Computed values

## TeZn in P6_3/mmc
TM results
average volume per atom: 22.8 Å³/atom
experiment: TeZn (F-43m): volume 28.08 Å³/atom (diffraction)

## Fm-3m Rh(111) on Pbcn W2C(010)
r2SCAN+rVV10 results
work of separation W_sep: 5.57 J m-2
shortest distance across the interface: 2.06 Å
work function of Rh minus that of W2C: 0.51 eV

## CrCu3F12Rb2 in C2/m
r2SCAN+U results
main component V_zz of the EFG tensor at Rb: 0.29 ×10²¹ V/m²
quadrupole asymmetry parameter for rubidium: 0.54
absolute value of the nuclear quadrupole coupling constant of rubidium: 0.948 MHz
Rb NQR frequency ν_NQR (highest line): 0.496 MHz
main component V_zz of the EFG tensor at Cr: 10.7 ×10²¹ V/m²
quadrupole asymmetry parameter for chromium: 0.03

## Y2LuZn6Al6 in Fmmm
r2SCAN results
Debye temperature (elastic): 408.4 K

## AsLa2Pd2Si in P-6m2
r2SCAN results
mean atoms-in-molecules (AIM) charge on La: 1.64 e
mean atoms-in-molecules (AIM) charge on Pd: -0.86 e
mean atoms-in-molecules (AIM) charge on Si: -0.64 e
mean atoms-in-molecules (AIM) charge on As: -0.93 e

## CFe6Zn2 in P4/mmm
r2SCAN results
DOS at the Fermi level: 0.59 per eV per atom

## P-4m2 AlInAs2(100) [zincblende (110)] with an I4/mcm TlSe(211) overlayer, coincidence cell 3
r2SCAN+rVV10 with HSE06 band edges results
valence band offset (TlSe relative to AlInAs2): 0.266 eV
conduction band offset (TlSe relative to AlInAs2): -0.610 eV

## Ta in Im-3m, -1.5% biaxial strain in the (111) plane
r2SCAN results
average volume per atom: 17.8 Å³/atom
experiment: unstrained Ta (Im-3m): volume 18.01 Å³/atom (diffraction)

## BSc4 in R-3m
r2SCAN results
D_calc: 3.13 g/cm³
ΔE vs. competing phases: 15 meV per atom
energy of cohesion: 4.72 eV atom⁻¹
Fermi-level density of states: 0.61 per eV per atom

## In7Pt4Sr3 in C2/m
r2SCAN results
minimum Pt–In interatomic distance: 2.73 Å
minimum Sr–Pt interatomic distance: 3.21 Å

## Pnma Co2Si(001) grown on P2_13 PdGa(100)
r2SCAN+rVV10 results
work of separation W_sep: 3.03 J m-2
shortest distance across the interface: 2.26 Å
work function of Co2Si minus that of PdGa: 0.233 eV

## ordered GeSe0.5S0.5 in P2_1/m, neutral missing Ge atom, 2e (0.36, 0.25, 0.88), Ge-rich environment
r2SCAN+rVV10 results
formation energy without structural relaxation: 1.76 eV
total moment difference (final − initial): 0.0 Bohr magnetons

## Au4Ba2InSi3 in P-4m2
r2SCAN results
ρλ along the worst axis: 20.5 ×10⁻¹⁶ Ω m²

## Cl8Li2PaPu in P-1
r2SCAN+U results
μ_Pa: 1.22 Bohr magnetons
μ_Pu: 5.19 Bohr magnetons

## AuRhTi in C2/c
HSE06 results
min. optical phonon freq. at Γ (imag. as negative): 62.06 cm-1

## Si3GeSn2 in I-4m2, +3% biaxial strain in the (001) plane, other dimensions held
HSE06 results
calculated E_g^dir: 0.542 eV